Compound	Space group	System	measured	Theory	Remark	Result
monoclinic Li2In2SiS6	Cc	-	-	r²SCAN	signs depend on the cell's orientation	e31 component of the piezoelectric stress tensor 0.05 C/m²; e32 component of the piezoelectric stress tensor 0.08 C/m²; e33 component of the piezoelectric stress tensor -0.23 C/m²; e35 component of the piezoelectric stress tensor -0.06 C/m²
monoclinic Li2Cd3Br8 (lithium cadmium bromide)	C2/m	-	-	r2SCAN+rVV10	-	cell volume per atom 27.4 Å3/atom
monoclinic Sr2AgIn intermetallic	P2_1/m	-	-	r²SCAN	-	unscreened Drude ħω_p 2.74 eV; minimum Drude plasma frequency over polarization directions 1.58 eV; ħω of the lowest plasmon 9.31 eV; plasmonic FOM (−Re ε/Im ε) at 633 nm 0.58; opaque-surface solar absorptance α_sol 39 %; visible light transmission (VLT) through a 10 nm film 46 %
Si (silicon)	-	Sn_Si–N_i pair	-	HSE06	shallow levels aren't counted	highest thermodynamically stable charge state 1 e; most negative stable charge state -1 e
tetragonal SrAg2Sn2 intermetallic	P4/nmm	-	-	OFR2	doubtful	density of electronic states g(E) within roughly 0.2 eV on either side of the Fermi level 0.483 states/eV per atom
tetragonal Sr2Ti2As2OF2	I4/mmm	on the lattice of Sr2Ti2Sb2OF2	-	r2SCAN+rVV10	-	density of electronic states g(E) within roughly 0.2 eV on either side of the Fermi level 0.391 states/eV per atom
tetragonal Y3CuO (yttrium copper oxide)	P4/mbm	-	-	LDA	-	lowest zone-center optical phonon frequency (negative if imaginary) 60.30 cm⁻¹
Ni3VO4(AsO4)	C2/m	at 600 K	-	r2SCAN+U	-	cubic anharmonic force as a percentage of the harmonic force at classical thermal displacements 22; percent 4-phonon contribution to τ⁻¹ of heat-carrying phonons 6; percentage of lattice thermal conductivity from wave-like tunnelling 10
triclinic SrAg2SnSe3S	P1	-	-	r2SCAN+rVV10	-	energy spacing of the two uppermost valence bands 1.84 eV
V4ZnC2As	P-6m2	-	-	r²SCAN	-	4s-projected electron count per As site in the occupied bands 1.6; normalized first moment of the occupied As 4s projected density of states about E_F -12.21 eV; 4p-projected electron count per As site in the occupied bands 3.6; normalized first moment of the occupied As 4p projected density of states about E_F -4.55 eV
tetragonal Pt4SeS3	I-42m	-	-	r²SCAN	-	elastic shear modulus 32 GPa; elastic modulus 90 GPa
monoclinic ZrTaO4 (zirconium tantalum oxide)	P2_1/c	-	-	r²SCAN	-	calculated E_g 0.00 eV
cubic NbMn4In intermetallic	F-43m	Pb_In center, 1 in 4	-	HSE12	-	density of electronic states g(E) within roughly 0.4 eV on either side of the Fermi level 0.246 states/eV per atom; spin polarisation near the Fermi level -50.87 %; total spin moment m_s of the cell 55.04 μB; largest local magnetic moment (spin contribution) 3.793 μB
tetragonal La2Pd3CuSb4 (lanthanum palladium copper antimonide)	P-4m2	-	-	r²SCAN	-	wavelength of the reflectance dip 740 nm; reflectance at the dip 46 %
double perovskite Ca2CrTaO6	-	-	-	r2SCAN+U	-	cell volume per atom 11.5 Å3/atom
orthorhombic Fr2AgF4 (francium silver fluoride)	Cmce	-	-	r²SCAN	-	calculated smallest valence-to-conduction band separation at the same k-point 1.43 eV; calculated E_gap with SO coupling 0.83 eV
trigonal CsCdIrCl6 (cesium cadmium iridium chloride)	P312	-	-	vdW-DF-cx	-	cell volume per atom 30.8 Å3/atom
BeSnP2	I-42d	-	-	r2SCAN+rVV10	-	crystallographic density D_x 4.00 g/cc; energy relative to the most stable decomposition products 0 meV per atom; cohesive energy E_c 3.91 eV atom⁻¹
ε-bismuth oxide	-	-	Bi2O3 (alpha, monoclinic, P21/c): bulk modulus = 85.4 GPa (powder, 300 K, high-pressure synchrotron XRD)	r²SCAN	-	K_0 28 GPa
trigonal yttrium oxyfluoride	-	-	density = 5.23 g/cm³ (rhombohedral, powder, X-ray density, X-ray diffraction)	r²SCAN	-	crystallographic density D_x 5.23 g/cc; energy relative to the most stable decomposition products -28 meV per atom; cohesive energy E_c 6.82 eV atom⁻¹
tetragonal InSnSe2 (indium tin selenide)	I4mm	-	-	r2SCAN+rVV10	-	optical dielectric constant (real part, 633 nm) 4.4; imaginary part of the relative permittivity at 633 nm 14
triclinic C13H14O3S	P-1	-	-	r2SCAN+rVV10	-	principal EFG component V_zz at the S site -27.0 ×10²¹ V/m²; EFG asymmetry parameter η at the S site 0.62; modulus of the sulfur nuclear quadrupole coupling e²Qq/h 45.3 MHz; frequency of the uppermost S NQR line 24.1 MHz
La2MgZnS5	Cmc21	(010) surface, ending in S over S, from the bulk band edges	-	r²SCAN	-	surface ionization potential 6.21 eV
Pmmn RuB2(110)/I4/mmm K2HgO2(001) interface	-	-	-	r2SCAN+rVV10 with HSE06 band edges	this method failed a lab check: a barrier's change between two metals on one substrate	electron Schottky barrier 2.57 eV; hole Schottky barrier 0.71 eV
tetragonal Ba7As3N2	I4/mmm	-	-	PBEsol	-	density of electronic states g(E) within roughly 0.4 eV on either side of the Fermi level 0.505 states/eV per atom
monoclinic Ac5Ta2O12 (actinium tantalum oxide)	C2/m	-	-	r²SCAN	-	calculated smallest valence-to-conduction band separation at the same k-point 1.00 eV; calculated E_gap with SO coupling 0.95 eV
tetragonal U4Al7Si5 (uranium aluminum silicide)	I4/mmm	(101) face, Al2Si2-terminated, with 2 Al beneath and, on the other side, terminated by 2 Al, with 2 U beneath	-	r²SCAN	-	mean surface excess energy per unit area 1.56 J m⁻²; directionally averaged mean tensile surface stress f 0.8 N/m
monoclinic Pt3SeS5	Cm	nanosheet, 1 layer	-	N12-SX	-	calculated E_g 2.74 eV
Sc3Co2Si4	C2/m	(001) surface, ending in Si over Sc and, on the other side, ending in Sc over Co	-	r²SCAN	-	mean surface excess energy per unit area 1.51 J m⁻²; directionally averaged mean tensile surface stress f 1.8 N/m
tetragonal Ba2CoSbO6	I4/mmm	at 600 K	-	r2SCAN+U	-	cubic anharmonic force as a percentage of the harmonic force at classical thermal displacements 23; percent 4-phonon contribution to τ⁻¹ of heat-carrying phonons 16; percentage of lattice thermal conductivity from wave-like tunnelling 18
orthorhombic LiTaO3 (lithium tantalate)	Pnma	Mg_Li center, in the growth that favours it most	-	r2SCAN with HSE06 band edges	further charges may be stable	formation energy at the VBM for charge state +1 -3.48 eV; formation energy at the VBM for charge state 0 0.75 eV
tetragonal Ag12Ga3Sn intermetallic	P4/mmm	Pb_Ga center (site 2 of 2), 1 in 6	-	LDA	doubtful: it includes the strain energy of another functional's geometry	energy of substitution 0.75 eV